First-principles data

Within r2SCAN, RbMgBO3 [P213, #198] is found to have a one-dimensional rms displacement of Rb atoms at 0 K of 0.048 Å, a one-dimensional rms displacement of Mg atoms at 0 K of 0.053 Å, a one-dimensional rms displacement of B atoms at 0 K of 0.055 Å and a one-dimensional rms displacement of O atoms at 0 K of 0.062 Å.
Within r2SCAN, AgAlSe2 (silver aluminum diselenide) [R-3m, #166] is found to have a shear modulus μ of 15.5 GPa, a tensile modulus of 42.8 GPa, a Poisson's ratio of 0.39, a ρ of 5.24 g/cm^3, an incompressibility K of 57.8 GPa and an elastic anisotropy index Aᵁ of 80. In the lab, AgAlSe2 (chalcopyrite, I-42d) shows a density of 5.07 g/cm³ (X-ray).
Within r2SCAN shifted to the HSE06 gap, PbCdOS [P63mc, #186] is found to have a n(0) of 2.53, a clamped-ion dielectric permittivity ε(∞) of 6.40, a RI at 589 nm of 2.75, a birefringence in the long-wavelength limit of 0.096, a birefringence at 589 nm of 0.123 and a constringence of 8.0.
CsTb2Ag3Se5 [Cmcm, #63] was studied in r2SCAN+rVV10, where its shear modulus μ equals 23 GPa and its tensile modulus equals 61 GPa.
Within HSE06, the tetragonal AlInP2(112) [zincblende (110)]/tetragonal AlGaAs2(100) [zincblende (110)] interface, coincidence cell 3 (remark: not checked against measurements) is found to have a VBO (AlInP2 relative to AlGaAs2) of -0.39 eV and a CBO (AlInP2 relative to AlGaAs2) of 0.03 eV.
Within r2SCAN, Nb3V8Pt [R3m, #160] is found to have a calculated energy band gap of 0.00 eV.
The H interstitial in CdAl3Sb3Te [Pmm2, #25] was studied in r2SCAN, against HSE06's band edges, where its defect donor level below the conduction band edge equals 0.99 eV, its acceptor ionisation energy (E_A − E_V) equals 0.50 eV, its deepest defect level measured from the nearest band edge equals 0.50 eV and its formation energy of interstitial H⁺ with the Fermi level at the valence band maximum equals 1.11 eV.
the (0001) Na2Mn3Cl8 surface [R-3m, #166] (outermost layer Na, subsurface 4 Cl, from the bulk band edges) was studied in HSE06, where its VBM depth below vacuum equals 6.05 eV.
BaMnSc2S5 [Pnnm, #58] was studied in r2SCAN+U+rVV10, where its ρ equals 3.67 g/cm^3 and its E_hull (compound itself excluded from the hull) equals 9 meV atom⁻¹.
Within r2SCAN, the (0 0 1) ScNbIr2Sb2 surface [Pmn21, #31] (outermost layer half a layer of Ir, subsurface ScSb) is found to have a workfunction of 3.84 eV.
Within HSE06, Cs2W3O9(TeO3) [P63, #173] is found to have a calculated minimum direct band gap of 4.09 eV, a calculated band gap with SOC of 3.86 eV and a calculated minimum direct band gap with spin-orbit coupling of 3.86 eV.
Within evGW0@r2SCAN, B-Ta2O5 [C2/c] (+0.5% biaxial strain in the (001) plane) is found to have a calculated min. direct gap of 5.122 eV. When unstrained Ta2O5 (Amm2) is measured, the band gap is 4.0 eV (powder, diffuse reflectance).
Within r2SCAN, Ti2Nb6Mo [P-1, #2] is found to have an interband imaginary permittivity ε″ at 0.5 eV of 183, an interband imaginary permittivity ε″ at 0.75 eV of 81, an interband imaginary permittivity ε″ at 1 eV of 40, an interband imaginary permittivity ε″ at 1.25 eV of 25, an interband imaginary permittivity ε″ at 1.5 eV of 19 and an interband imaginary permittivity ε″ at 2 eV of 18.
Within r2SCAN+rVV10, Na3Sr3AlSb4 [P63mc, #186] is found to have an energy above the hull (EAH) of 0.0 meV atom⁻¹, a cohesive energy E_c of 3.12 eV/atom, a ρ of 3.95 g/cm^3 and a DFT+SOC formation energy of -0.920 eV/atom.
A neutral F-site vacancy in CaCuF4 [I4/mcm, #140] (F-rich conditions) was studied in r2SCAN, where its defect formation energy (no ionic relaxation) equals 4.84 eV.
Within r2SCAN, against HSE06's band edges, Mn on the Si site in α-silicon nitride [P31c, #159] is found to have a defect donor level below the conduction band edge of 4.73 eV, an acceptor ionisation energy (E_A − E_V) of 2.39 eV, a deepest defect level measured from the nearest band edge of 2.44 eV, a photon energy ħω_max at the maximum of the defect emission band of 2.89 eV and a classical energy barrier to non-radiative capture at the defect of 2.60 eV.
Within r2SCAN+U, Np6PuO12 [P-1, #2] is found to have a plasma energy ħω_p of 0.50 eV, a √⟨v_F²⟩ of 0.53 ×10⁵ m/s, a figure of merit ρ_0λ of 111 ×10⁻¹⁶ Ω m², a lowest free-carrier plasma energy of 0.25 eV, a Drude plasma energy (maximum over directions) of 0.77 eV and a ρλ product along the best axis of 52.0 ×10⁻¹⁶ Ω m².
RbCeS2 [R-3m] (-1.2% uniaxial strain along [1-100]) was studied in r2SCAN, where its lowest zone-center optical phonon frequency (negative if imaginary) equals 70.04 1/cm.
Within PBEsol, at the ground state's structure, BaY2AlO4N [I4/mcm, #140] is found to have an estimated energy separation from the Ce³⁺ 5d state to the conduction band minimum of 0.73 eV.
Within r2SCAN with spin–orbit coupling, AuInS2 [P63/mmc, #194] (remark: The undoped crystal's own electrons and holes change the coefficient by 10 μV/K or more up to 10¹⁸ per cm³ at 900 K, and the second set's often at heavier doping and lower temperature too. Those values hang on the gap, and on giving electrons and holes the same relaxation time. r2SCAN usually makes a gap too narrow. HSE06 gives these bands a gap of 1.82 eV) is found to have an intrinsic electron or hole concentration at 900 K of 4.6e+16 cm⁻³.
CaMnGa3 [I-4m2] was studied in r2SCAN, where its mean atoms-in-molecules (AIM) charge on Ca equals 1.39 e, its mean atoms-in-molecules (AIM) charge on Mn equals 0.38 e and its mean atoms-in-molecules (AIM) charge on Ga equals -0.59 e.
La2Y4Li5Cd [I4/mmm] was studied in PBEsol, where its electronic density of states near the Fermi level (within about 0.4 eV) equals 1.202 states/eV per atom.
Within revTPSS, ordered Ga0.5Al0.5P [R3m, #160] is found to have a m_e* of 0.34 m_e.
Within r2SCAN, Ra3PbO4 [C2/m] is found to have an energy above the hull (EAH) of 0.0 meV atom⁻¹, a cohesive energy E_c of 4.58 eV/atom, a ρ of 8.69 g/cm^3 and a DFT+SOC formation energy of -2.234 eV/atom.